monoclinic V2O3: calculated and measured properties

### Volume
| source | value | notes |
|---|---|---|
| r2SCANh | 10.02 Å³/atom | calculated |
| r2SCAN+U+rVV10 | 10.07 Å³/atom | calculated |
| DFT-HSE06 | 10.05 Å³/atom | calculated |
| r2SCAN+U | 10.14 Å³/atom | calculated |
| DFT-r2SCAN | 9.91 Å³/atom | calculated |
| lab | 10.01 Å³/atom | diffraction |

### Band gap
| source | value | notes |
|---|---|---|
| G₀W₀@HSE06 | 2.25 eV | calculated |
| r2SCANh | 1.40 eV | calculated |
| r2SCAN+U+rVV10 | 0.73 eV | calculated |
| GW (G₀W₀@HSE06) | 2.24 eV | calculated |
| DFT-r2SCAN | 0.00 eV | calculated |
| DFT-HSE06 | 2.05 eV | calculated |
| r2SCAN+U | 0.77 eV | calculated |
| lab | 0.75 eV | monoclinic, antiferromagnetic insulator, single crystal, optical conductivity |

### Néel temperature
| source | value | notes |
|---|---|---|
| DFT-r2SCAN | 277 K | calculated |
| r2SCAN linear response, Monte Carlo | 278 K | calculated |
| lab | 170 K | monoclinic, approximate; coincides with first-order monoclinic-corundum transition |
| lab | 150 K | monoclinic, approximate, coincides with first-order monoclinic-corundum transition |
| lab | 168 K | monoclinic |
| lab | 154 K | roughly, on cooling, against 170 K on warming, by neutron diffraction, on a powder and single crystals |